crystal, symmetry, theory, remark, result, experimental value
Sc5Bi4Te, "I4/m, No. 87", r2SCAN+rVV10, -, energy above hull (E_hull) 8 meV/atom; crystal binding energy relative to isolated atoms 4.34 eV per atom; electronic DOS g(E_F) 0.29 per eV per atom; band-structure Sommerfeld coefficient γ_band 6.8 mJ/(mol K²); mass density 7.46 g/cc; E_form (SOC) -0.944 eV per atom, -
YTeO3(NO3), "Cmce, No. 64", r2SCAN+rVV10, -, heat capacity at 50 K and constant volume 36.9 J/(mol K); heat capacity at 100 K and constant volume 81.0 J/(mol K); heat capacity at 200 K and constant volume 127.8 J/(mol K); heat capacity at 298 K and constant volume 155.7 J/(mol K); heat capacity at 600 K and constant volume 196.2 J/(mol K); heat capacity at 1000 K and constant volume 212.4 J/(mol K), -
PdP2, C2/c, DFT (r2SCAN), -, vibrational contribution to the entropy at 50 K 4.2 J/(mol K); vibrational contribution to the entropy at 100 K 17.1 J/(mol K); vibrational contribution to the entropy at 200 K 45.3 J/(mol K); vibrational contribution to the entropy at 298 K 68.7 J/(mol K); vibrational contribution to the entropy at 600 K 116.4 J/(mol K); vibrational contribution to the entropy at 1000 K 153.3 J/(mol K), -
Ta2Rh9Zn, P4/mmm, DFT (r2SCAN), -, energy above hull (E_hull) 21 meV/atom; crystal binding energy relative to isolated atoms 6.01 eV per atom; electronic DOS g(E_F) 0.68 per eV per atom; band-structure Sommerfeld coefficient γ_band 19.2 mJ/(mol K²); mass density 13.18 g/cc; E_form (SOC) -0.483 eV per atom, -
Sc2SbSe, P4/mmm, DFT (r2SCAN), -, entropy at 298.15 K 142.28 J/(mol K), -
SrPdIrGe2, "I-4m2, No. 119", PBEsol+DMFT, -, γ 6.825 mJ/(mol K²), -
Mg2PdAl6, "P-3m1, No. 164", DFT (r2SCAN), -, energy above hull (E_hull) 88 meV/atom; crystal binding energy relative to isolated atoms 3.41 eV per atom; electronic DOS g(E_F) 0.31 per eV per atom; band-structure Sommerfeld coefficient γ_band 6.66 mJ/(mol K²); mass density 3.28 g/cc, -
Ag5Au2Zn12, "C2/m, No. 12", DFT (r2SCAN), -, energy above hull (E_hull) 50 meV/atom; crystal binding energy relative to isolated atoms 2.10 eV per atom; electronic DOS g(E_F) 0.23 per eV per atom; band-structure Sommerfeld coefficient γ_band 10.3 mJ/(mol K²); mass density 9.56 g/cc; E_form (SOC) -0.061 eV per atom, -
V2Te, "I4/mmm, No. 139", PBEsol+DMFT, -, γ 12.024 mJ/(mol K²), -
Ti4Mo2Al3C3, "C2/c, No. 15", DFT (r2SCAN), -, energy above hull (E_hull) 53 meV/atom; crystal binding energy relative to isolated atoms 5.96 eV per atom; electronic DOS g(E_F) 0.34 per eV per atom; band-structure Sommerfeld coefficient γ_band 9.6 mJ/(mol K²); mass density 5.15 g/cc, -
Hf2ZrNi4Si4, "Immm, No. 71", PBEsol+DMFT, -, γ 5.06 mJ/(mol K²), -
PrNi, Cmcm, DFT (r2SCAN), -, energy above hull (E_hull) 0.0 meV/atom; electronic DOS g(E_F) 0.77 per eV per atom; band-structure Sommerfeld coefficient γ_band 3.64 mJ/(mol K²); mass density 7.44 g/cc, -
La2MnAu3Ge4, "P-4m2, No. 115", DFT (r2SCAN), -, energy above hull (E_hull) 10 meV/atom; crystal binding energy relative to isolated atoms 4.33 eV per atom; electronic DOS g(E_F) 0.26 per eV per atom; band-structure Sommerfeld coefficient γ_band 6.2 mJ/(mol K²); mass density 9.67 g/cc; E_form (SOC) -0.665 eV per atom, -
RaMnBi2, I4/mmm, r2SCAN+rVV10, -, energy above hull (E_hull) 0.0 meV/atom; crystal binding energy relative to isolated atoms 3.15 eV per atom; electronic DOS g(E_F) 0.16 per eV per atom; band-structure Sommerfeld coefficient γ_band 1.52 mJ/(mol K²); mass density 8.50 g/cc; E_form (SOC) -0.587 eV per atom, -
calcite-type ScBO3, R-3c, DFT (r2SCAN), -, average linear CTE at 300 K 4.522 10⁻⁶/K; Grüneisen coefficient at a temperature of 300 K 0.893; isobaric heat capacity C_p at T = 300 K 78.55 J/(mol K); entropy at 298.15 K 66.35 J/(mol K), "linear thermal expansion coefficient 1.24 10⁻⁶/K (calcite type, in the basal plane, 298 K)"
Nd3FeGaS7, P63, DFT (r2SCAN), -, heat capacity at 50 K and constant volume 79 J/(mol K); heat capacity at 100 K and constant volume 172 J/(mol K); heat capacity at 200 K and constant volume 251 J/(mol K); heat capacity at 298 K and constant volume 276 J/(mol K); heat capacity at 600 K and constant volume 293 J/(mol K); heat capacity at 1000 K and constant volume 298 J/(mol K), -
Ba2CaGa3Sn4, "P-4m2, No. 115", DFT (r2SCAN), -, energy above hull (E_hull) 136 meV/atom; crystal binding energy relative to isolated atoms 3.25 eV per atom; electronic DOS g(E_F) 0.47 per eV per atom; band-structure Sommerfeld coefficient γ_band 11.0 mJ/(mol K²); mass density 5.64 g/cc; E_form (SOC) -0.483 eV per atom, -
Mn3Si, "Pm-3n, No. 223", PBEsol+DMFT, -, γ 33.132 mJ/(mol K²), "Mn3Si (Fm-3m): Sommerfeld coefficient 68.8 mJ/(mol K²) (roughly, at low temperatures, from the heat capacity, on a polycrystal)"
Cu-substituted NiAl3 (4 of 8 Ni sites), -, DFT (r2SCAN), -, volume change on formation from the elements 0.289 %; energy of formation ΔE_f -0.256 eV/atom; signed distance to the convex hull of competing phases (negative if stable) 0.011 eV/atom, -
InNb6Te8, "P-6, No. 174", DFT (r2SCAN), -, energy above hull (E_hull) 23 meV/atom; crystal binding energy relative to isolated atoms 4.45 eV per atom; electronic DOS g(E_F) 0.34 per eV per atom; band-structure Sommerfeld coefficient γ_band 12.0 mJ/(mol K²); mass density 7.56 g/cc; E_form (SOC) -0.498 eV per atom, -
MnFe5, Cmmm, DFT (r2SCAN), -, energy above hull (E_hull) 84 meV/atom; crystal binding energy relative to isolated atoms 4.34 eV per atom; electronic DOS g(E_F) 0.76 per eV per atom; band-structure Sommerfeld coefficient γ_band 10.80 mJ/(mol K²); mass density 7.53 g/cc, -
cubic Laves phase CaNi2, -, DFT (r2SCAN), -, heat capacity at 50 K and constant volume 16.8 J/(mol K); heat capacity at 100 K and constant volume 46.2 J/(mol K); heat capacity at 200 K and constant volume 65.7 J/(mol K); heat capacity at 298 K and constant volume 70.5 J/(mol K); heat capacity at 600 K and constant volume 73.8 J/(mol K); heat capacity at 1000 K and constant volume 74.4 J/(mol K), -
α-CeAl3, P63/mmc, DFT (r2SCAN), -, energy above hull (E_hull) 0.0 meV/atom; crystal binding energy relative to isolated atoms 4.14 eV per atom; electronic DOS g(E_F) 0.80 per eV per atom; band-structure Sommerfeld coefficient γ_band 7.52 mJ/(mol K²); mass density 4.33 g/cc, "Sommerfeld coefficient 1600 mJ/(mol K²) (C_el/T below 0.1 K), density 4.297 g/cm³ (X-ray density)"
Ir2CuSn4, R-3m, DFT (r2SCAN), -, energy above hull (E_hull) 64 meV/atom; crystal binding energy relative to isolated atoms 4.65 eV per atom; electronic DOS g(E_F) 0.37 per eV per atom; band-structure Sommerfeld coefficient γ_band 6.16 mJ/(mol K²); mass density 10.79 g/cc; E_form (SOC) -0.181 eV per atom, -
MoCrB2, Amm2, PBEsol+DMFT, -, γ 7.156 mJ/(mol K²), -
Hf2Ti4Ga3C3, "C2/c, No. 15", DFT (r2SCAN), -, energy above hull (E_hull) 0.0 meV/atom; crystal binding energy relative to isolated atoms 6.09 eV per atom; electronic DOS g(E_F) 0.38 per eV per atom; band-structure Sommerfeld coefficient γ_band 10.7 mJ/(mol K²); mass density 7.70 g/cc; E_form (SOC) -0.859 eV per atom, -
VP4, C2/c, DFT (r2SCAN), -, heat capacity at 50 K and constant volume 9.5 J/(mol K); heat capacity at 100 K and constant volume 38.5 J/(mol K); heat capacity at 200 K and constant volume 83.5 J/(mol K); heat capacity at 298 K and constant volume 102.5 J/(mol K); heat capacity at 600 K and constant volume 118.5 J/(mol K); heat capacity at 1000 K and constant volume 122.5 J/(mol K), -
C14 NbCo2, P63/mmc, DFT (r2SCAN), -, vibrational contribution to the entropy at 50 K 7.2 J/(mol K); vibrational contribution to the entropy at 100 K 29.1 J/(mol K); vibrational contribution to the entropy at 200 K 68.1 J/(mol K); vibrational contribution to the entropy at 298 K 95.1 J/(mol K); vibrational contribution to the entropy at 600 K 145.5 J/(mol K); vibrational contribution to the entropy at 1000 K 183.3 J/(mol K), NbCo2 (Fd-3m): standard entropy 22 cal/(mol K) (298 K)
ThGe2, "Cmcm, No. 63", DFT (r2SCAN), -, energy above hull (E_hull) 23 meV/atom; crystal binding energy relative to isolated atoms 5.22 eV per atom; electronic DOS g(E_F) 0.33 per eV per atom; band-structure Sommerfeld coefficient γ_band 2.34 mJ/(mol K²); mass density 8.86 g/cc; E_form (SOC) -0.654 eV per atom, "density 8.64 g/cm³ (ZrSi2 type, pycnometry)"
RbPuIrO6, "C2/m, No. 12", DFT (r2SCAN), -, energy above hull (E_hull) 72 meV/atom; crystal binding energy relative to isolated atoms 4.98 eV per atom; electronic DOS g(E_F) 0.17 per eV per atom; band-structure Sommerfeld coefficient γ_band 3.60 mJ/(mol K²); mass density 7.05 g/cc; E_form (SOC) -1.927 eV per atom, -
amorphous Co80P12W8, -, DFT (r2SCAN), a learned potential made the glass; some cells are partly ordered, phonon entropy S_ph (T = 300 K) 3.51 k_B per atom; zero-point energy (ZPE) 38.1 meV/atom, -
ReNiSn, P-43m, PBEsol+DMFT, -, γ 9.735 mJ/(mol K²), -